Calculated properties

InTlHf₄C₂ [#187]; DFT (r2SCAN); cell volume per atom 17.7 Å³ per atom
CaSiN₂ [#14]; DFT (r2SCAN); cell volume per atom 12.6 Å³ per atom [expt.: CaSiN2 (Pbca): volume = 12.11 Å³/atom (150 K, diffraction)]
Nb8Ag [I4/mmm]; DFT (LDA); cell volume per atom 17.2 Å³ per atom
BaFeIrAs2 [I-4m2]; DFT (r2SCAN); cell volume per atom 21.3 Å³ per atom